## HfPd6Pt5 [Immm]
r2SCAN results
imaginary dielectric function ε_2 (interband only) at 0.5 eV: 130
imaginary dielectric function ε_2 (interband only) at 0.75 eV: 82
imaginary dielectric function ε_2 (interband only) at 1 eV: 63
imaginary dielectric function ε_2 (interband only) at 1.25 eV: 46
imaginary dielectric function ε_2 (interband only) at 1.5 eV: 36
imaginary dielectric function ε_2 (interband only) at 2 eV: 23

## monoclinic K2Er2PaS6 [C2/m, #12]
r2SCAN+rVV10 results
local magnetic moment on Pa excluding 4f moments: 0.90 μB

## monoclinic TeSe2 [C2, #5]
HSE06 results
calculated minimum direct band gap: 1.25 eV
calculated E_g^SOC: 1.09 eV

## orthorhombic Ir4Cu2B3 [Amm2, #38]
r2SCAN results
K_0: 267 GPa

## monoclinic Sc8CoAg2 [C2/m, #12]
r2SCAN results
N(E_F): 0.59 per eV per atom

## MnVI6 [C2/m]
r2SCAN+U+rVV10 results
manganese electric field gradient (V_zz): -1.18 ×10²¹ V/m²
EFG asymmetry parameter η at the Mn site: 0.36
modulus of the manganese nuclear quadrupole coupling e²Qq/h: 9.41 MHz
highest Mn NQR frequency: 2.76 MHz
vanadium electric field gradient (V_zz): -6.38 ×10²¹ V/m²
EFG asymmetry parameter η at the V site: 0.62

## hexagonal LiMnO4·3H2O [P63mc, #186]
r2SCAN+rVV10 results
volumetric mass density: 2.28 g/cm3
energy above the convex hull of competing phases: 46 meV/atom
E_coh: 3.87 eV/atom
experiment: density 2.06 g/cm³

## tetragonal Ba2Pb4TiO8 [I4/mmm, #139]
MACE-MPA-0 (machine-learned potential) results
mean atomic volume: 19.0 Å³ per atom

## gallium phosphide (110) contacted by hexagonal niobium nitride (10-10)
r2SCAN+rVV10 with HSE06 band edges results
remark: this method failed a lab check: a barrier's change between two metals on one substrate
n-type Schottky barrier height: 0.54 eV
p-type Schottky barrier height: 1.67 eV

## CsNaPtP2 [Cmcm]
r2SCAN+rVV10 shifted to the HSE06 gap results
calculated onset–gap separation (E_onset − E_gap): 0.19 eV
direct absorption edge (α = 10 μm⁻¹): 1.51 eV
direct absorption coefficient at 589 nm: 30 per μm
η_max of an ideal 0.5 μm thick solar cell (direct transitions only): 25.8 %

## monoclinic MgTiSiO5 [Cc, #9], negative charge carriers (e⁻)
r2SCAN+SOC results
thermoelectric power (TEP) at 300 K with doping of 1e+18 per cubic centimetre: -682 uV/K
thermoelectric power (TEP) at 300 K with doping of 1e+19 per cubic centimetre: -485 uV/K
thermoelectric power (TEP) at 300 K with doping of 1e+20 per cubic centimetre: -292 uV/K
thermoelectric power (TEP) at 300 K with doping of 1e+21 per cubic centimetre: -131 uV/K

## tetragonal Nb2VAu [P4/mmm, #123]
MACE-MPA-0 (machine-learned potential) results
E_f: -0.03 eV/atom

## monoclinic Sm2OS2 [P21/c, #14]
HSE06 results
remark: 4f levels left out
calculated band-gap energy: 3.37 eV

## orthorhombic ZrTi5Co6 [Cmmm, #65]
r2SCAN+SOC results
magnetocrystalline anisotropy constant: 0.017 MJ/m³
magnetocrystalline energy: 0.0029 meV per magnetic atom
anisotropy field: 0.11 T
hardness parameter κ: 0.38
BH_max limit: 23 kJ/m³
spin-only saturation magnetization μ₀M_s: 0.38 T

## MnRhO4 [I41md]
HSE06 results
size of the largest magnetic moment inside any rhodium atomic sphere: 0.49 μB
size of the largest magnetic moment inside any oxygen atomic sphere: 0.15 μB

## monoclinic LaY3O6 [C2, #5]
r2SCAN results
average electron effective mass: 0.65 m₀

## cubic platinum disulfide (PtS2) [Fd-3m, #227]
HSE06 results
calculated band-gap energy: 2.11 eV
experiment: PtS2 (P-3m1): band gap 0.95 eV

## Sc3CBi [Pm-3m]
r2SCAN results
Sc 3d projected DOS at the Fermi level (states/eV per Sc atom): 0.91
C 2p projected DOS at the Fermi level (states/eV per C atom): 0.084
Bi 6s projected DOS at the Fermi level (states/eV per Bi atom): 0.027
Bi 6p projected DOS at the Fermi level (states/eV per Bi atom): 0.075

## orthorhombic SrLaPd2Ge4 [Amm2, #38]
r2SCAN results
number of electrons in occupied 5d states per La atom: 2.1
barycentre of the filled part of the La 5d band referenced to the Fermi energy: -2.45 eV
number of electrons in occupied 4f states per La atom: 0.2
barycentre of the filled part of the La 4f band referenced to the Fermi energy: -1.73 eV
number of electrons in occupied 4d states per Pd atom: 9.2
barycentre of the filled part of the Pd 4d band referenced to the Fermi energy: -3.74 eV

## SrMg3SiN4 [I41/a], Eu on Sr's site
r2SCAN with HSE06 band edges results
ε(0/+) − E_v: 1.47 eV
E_c − ε(0/+): 2.29 eV
ε(-/0) − E_v: 3.75 eV
E_c − ε(-/0): 0.01 eV

## Bi2WO6 [Aea2], O 1s core level
HSE06 results
core-level-to-VBM binding energy difference: 526.91 eV

## amorphous Fe69Ta16C10B5
r2SCAN results
remark: a learned potential made the glass
gravimetric density: 9.655 g/cm3
mean coordination number: 11.95
average bond distance: 2.577 Å
ΔE_f: 0.122 eV/atom

## YInF6 [Fm-3m], interstitial F
HSE06 results
ε(0/+) − E_v: 0.82 eV
E_c − ε(0/+): 7.47 eV
ε(-/0) − E_v: 2.70 eV
E_c − ε(-/0): 5.59 eV

## orthorhombic VSi2O6 [Pbca, #61]
r2SCAN+U results
average electron effective mass: 14.00 m₀

## Gd3YO6 [R-3], at 600 K
r2SCAN results
Λ_median of heat-carrying phonons: 49 nm
median v_g (heat carriers): 2.7 km/s
τ_median of heat-conducting phonons: 17 ps

## La2Ir4SnAs3 [P-4m2]
r2SCAN results
modulus of rigidity (G): 53.8 GPa
Young's modulus: 145 GPa
lateral contraction ratio ν: 0.35
volumetric mass density: 11.9 g/cm3
bulk modulus −V(∂P/∂V): 156 GPa
A_U: 0.44

## GeSiO4 [P3121], F on O's site, site 6c at 0.13 0.72 0.79
HSE06 results
ε(0/+) − E_v: 4.35 eV
E_c − ε(0/+): 2.16 eV
ε(-/0) − E_v: 4.52 eV
E_c − ε(-/0): 1.98 eV

## orthorhombic zinc diselenite (ZnSe2O5) [Pbcn, #60], zinc-site aluminum, in equilibrium with the phases into which the crystal would decompose
r2SCAN with HSE06 band edges results
charge-state 0 formation energy (E_F at the VB maximum): 1.38 eV
charge-state -1 formation energy (E_F at the VB maximum): 4.49 eV

## monoclinic Ni(BF4)F [C2/c, #15]
r2SCAN+U results
magnetic moment per atom: 0.00 Bohr magnetons per atom

## monoclinic lithium orthotantalate (Li3TaO4) [C2/m, #12], +2% biaxial strain in the (001) plane
DSH results
calculated E_g^dir: 5.825 eV
experiment: unstrained Li3TaO4 (alloy, Fm-3m): smallest direct gap 4.95 eV (diffuse reflectance)

## triclinic AsOF [P-1, #2]
r2SCAN+D3(BJ) results
lowest Γ-point phonon frequency excluding acoustic modes (imaginary reported as negative): 90.75 cm⁻¹

## orthorhombic NaAuBr4·2H2O [Pnma, #62]
r2SCAN+rVV10 shifted to the HSE06 gap results
n_a(589 nm): 2.85
index of refraction along b at a wavelength of 589 nm: 1.75
real part of the refractive index for E ∥ c at 589 nm: 2.73